Task: estimate the r²SCAN result for Sc5Ag2 (space group Ibam).
Answer: energy above hull 70 meV/atom, cohesive energy 3.79 eV/atom, states at Fermi level 0.77 per eV per atom, unenhanced Sommerfeld coefficient 12.67 mJ/(mol K²) and density 4.69 g/cm³

Task: estimate the r²SCAN result for CaFeIrSi2 (space group I-4m2).
Answer: energy above hull 23 meV/atom, cohesive energy 5.32 eV/atom, states at Fermi level 0.38 per eV per atom, unenhanced Sommerfeld coefficient 4.50 mJ/(mol K²), density 7.04 g/cm³ and formation energy with spin-orbit coupling -0.674 eV/atom

Q: What does r2SCAN+rVV10 give for amorphous In57Hf25Al18 oxide (remark: a learned potential made the glass)?
A: The vibrational entropy at 300 K is 2.48 k_B per atom and the zero-point energy is 67.1 meV/atom.

Q: What does r2SCAN, harmonic give for delafossite CuRhO2 (space group R-3m)?
A: The ratio of the lowest phonon gap's upper edge to its lower (1 if there is no gap) by r2SCAN is 1.23, the zero-point energy by r2SCAN is 69.1 meV per atom and the vibrational entropy at 298 K by r2SCAN is 79.2 J/(mol K).

Task: estimate the r²SCAN result for SrCu2Sb2 (space group P4/nmm).
Answer: isochoric heat capacity (50 K) 60.0 J/(mol K), isochoric heat capacity (100 K) 100.0 J/(mol K), isochoric heat capacity (200 K) 117.5 J/(mol K), isochoric heat capacity (298 K) 121.5 J/(mol K), isochoric heat capacity (600 K) 124.0 J/(mol K) and isochoric heat capacity (1000 K) 124.5 J/(mol K)
In experiments on SrCu2Sb2 (P4/nmm), the heat capacity is 124 J/(mol K) (300 K, relaxation calorimetry).

Task: estimate the r²SCAN result for Ca3SF3 (space group R-3).
Answer: isochoric heat capacity (50 K) 23.8 J/(mol K), isochoric heat capacity (100 K) 82.6 J/(mol K), isochoric heat capacity (200 K) 140.0 J/(mol K), isochoric heat capacity (298 K) 157.5 J/(mol K), isochoric heat capacity (600 K) 170.1 J/(mol K) and isochoric heat capacity (1000 K) 172.9 J/(mol K)

Q: What does r2SCAN+U give for NiFe2(PO4)3 (space group R-3c)?
A: The energy above hull is 67 meV/atom, the states at Fermi level is 0.41 per eV per atom, the unenhanced Sommerfeld coefficient is 17.5 mJ/(mol K²) and the density is 3.52 g/cm³.

Q: What does r²SCAN give for Y2Cu4Ga3Al (space group P-4m2)?
A: The energy above hull is 7 meV/atom, the cohesive energy is 4.08 eV/atom, the states at Fermi level is 0.45 per eV per atom, the unenhanced Sommerfeld coefficient is 10.7 mJ/(mol K²) and the density is 6.59 g/cm³.

Task: estimate the PBEsol+DMFT result for infinite-layer SrCuO2 (shear strain of +4.5% between the [110] and [001] directions).
Answer: electronic heat capacity coefficient γ 2.752 mJ/(mol K²)

Q: What does r²SCAN give for Ti12Sn3Sb (space group Pmmm)?
A: The energy above hull is 2 meV/atom, the cohesive energy is 4.65 eV/atom, the states at Fermi level is 0.79 per eV per atom, the unenhanced Sommerfeld coefficient is 29.8 mJ/(mol K²), the density is 6.00 g/cm³ and the formation energy with spin-orbit coupling is -0.366 eV/atom.

Task: estimate the r2SCAN, harmonic, at constant volume result for strontium aluminosilicate (SrAl2Si2O8) (space group P-3c1).
Answer: harmonic heat capacity at 298 K by r2SCAN 208 J/(mol K)

Q: What does r²SCAN give for BaTi10S16 (space group P-1)?
A: The energy above hull is 0.0 meV/atom, the cohesive energy is 5.27 eV/atom, the states at Fermi level is 0.38 per eV per atom, the unenhanced Sommerfeld coefficient is 24.0 mJ/(mol K²) and the density is 3.57 g/cm³.

Task: estimate the PBEsol+DMFT result for MoFe2Si (space group I4/mmm).
Answer: electronic heat capacity coefficient γ 57.68 mJ/(mol K²)

Q: What does a learned potential, harmonic, at constant volume, on a structure that the potential relaxed and DFT didn't give for MgZn3O4 (space group Pmn2_1)?
A: The harmonic heat capacity at 298 K by a learned potential is 152.8 J/(mol K).

Q: What does r²SCAN give for Li2ScUS4 (space group P2/m)?
A: The energy above hull is 46 meV/atom, the cohesive energy is 4.91 eV/atom, the states at Fermi level is 0.12 per eV per atom, the unenhanced Sommerfeld coefficient is 2.24 mJ/(mol K²), the density is 4.50 g/cm³ and the formation energy with spin-orbit coupling is -1.850 eV/atom.

Task: estimate the r²SCAN result for Zr3InN (space group Cmcm).
Answer: energy above hull 0.0 meV/atom, cohesive energy 5.91 eV/atom, states at Fermi level 0.48 per eV per atom, unenhanced Sommerfeld coefficient 5.65 mJ/(mol K²) and density 7.21 g/cm³

Task: estimate the r²SCAN result for La2ZrO5 (space group Pnma).
Answer: vibrational entropy (50 K) 17.6 J/(mol K), vibrational entropy (100 K) 54.4 J/(mol K), vibrational entropy (200 K) 129.6 J/(mol K), vibrational entropy (298 K) 190.4 J/(mol K), vibrational entropy (600 K) 316.0 J/(mol K) and vibrational entropy (1000 K) 414.4 J/(mol K)

Q: What does r²SCAN give for BiRh3O6 (space group Cmmm)?
A: The isochoric heat capacity (50 K) is 28 J/(mol K), the isochoric heat capacity (100 K) is 71 J/(mol K), the isochoric heat capacity (200 K) is 145 J/(mol K), the isochoric heat capacity (298 K) is 188 J/(mol K), the isochoric heat capacity (600 K) is 231 J/(mol K) and the isochoric heat capacity (1000 K) is 242 J/(mol K).

Q: What does r2SCAN+rVV10 give for amorphous Ta76Ba15Ge9 oxide (remark: a learned potential made the glass)?
A: The vibrational entropy at 300 K is 2.59 k_B per atom and the zero-point energy is 69.8 meV/atom.

Task: estimate the r2SCAN+rVV10 result for Ba3Pd2As3 (space group Cmcm).
Answer: energy above hull 28 meV/atom, cohesive energy 4.20 eV/atom, states at Fermi level 0.27 per eV per atom, unenhanced Sommerfeld coefficient 5.20 mJ/(mol K²) and density 6.52 g/cm³

Q: What does r2SCAN+U+rVV10 give for cesium manganese triiodide (CsMnI3) (space group P6_3/mmc)?
A: The vibrational entropy (50 K) is 72.0 J/(mol K), the vibrational entropy (100 K) is 141.5 J/(mol K), the vibrational entropy (200 K) is 222.5 J/(mol K), the vibrational entropy (298 K) is 271.0 J/(mol K), the vibrational entropy (600 K) is 357.5 J/(mol K) and the vibrational entropy (1000 K) is 421.0 J/(mol K).

Q: What does r²SCAN give for MgNiZn4 (space group Pmma)?
A: The energy above hull is 94 meV/atom, the cohesive energy is 2.16 eV/atom, the states at Fermi level is 0.34 per eV per atom, the unenhanced Sommerfeld coefficient is 4.86 mJ/(mol K²) and the density is 6.68 g/cm³.

Q: What does PBEsol+DMFT give for BaSrRu2O6 (space group Imm2) (-0.75% uniaxial strain along [001])?
A: The electronic heat capacity coefficient γ is 70.36 mJ/(mol K²).

Task: estimate the PBEsol+DMFT result for TiSTe (space group R-3m).
Answer: electronic heat capacity coefficient γ 3.171 mJ/(mol K²)